DFT results

DFT-r2SCAN predicts that tetragonal MgMnNi4Au2N2 (space group I4/mmm) (ε_biax = -3% in the (100) plane, all other strains zero) (remark: not the ground state) has a magnetic moment per atom of 0.38 μB per atom.
LAK gives tetragonal MnFe5Pt2 (space group I4/mmm) a magnetic moment per atom of 2.41 μB per atom.
r2SCAN+rVV10 predicts that orthorhombic ScNiSi2 (space group Cmcm) has a magnetic moment per atom of 0.00 μB per atom.
DFT (LDA) predicts that LiCa3OsO6 (space group R-3c) has a volume of 11.4 Å^3/atom. Measurements on it find a volume of 12.17 Å³/atom (290 K, diffraction).
DFT-r2SCAN gives Ba2LaBiNi2Ru2O12 (space group R-3) a ρ of 7.52 g cm⁻³, an energy relative to competing phases of 16 meV per atom and a cohesive energy (E_coh) of 5.28 eV per atom.
DFT-r2SCAN gives SrInF5 (space group C2/c) a C44 of 27.1 GPa, a C55 of 47.3 GPa, a C66 of 11.2 GPa, a C15 of 49.6 GPa, a C25 of -18.1 GPa and a C35 of -20.0 GPa.
r2SCAN+rVV10 predicts that trigonal Rb2HfTe2F (space group P-3m1) has a difference in %R between polarizations (λ = 555 nm) of 9 points.
r2SCAN+SOC predicts that monoclinic Na2CaCd2Te4 (space group C2/m) (remark: doubtful: it includes the strain energy of another functional's geometry) has a formation energy per atom of -0.99 eV per atom.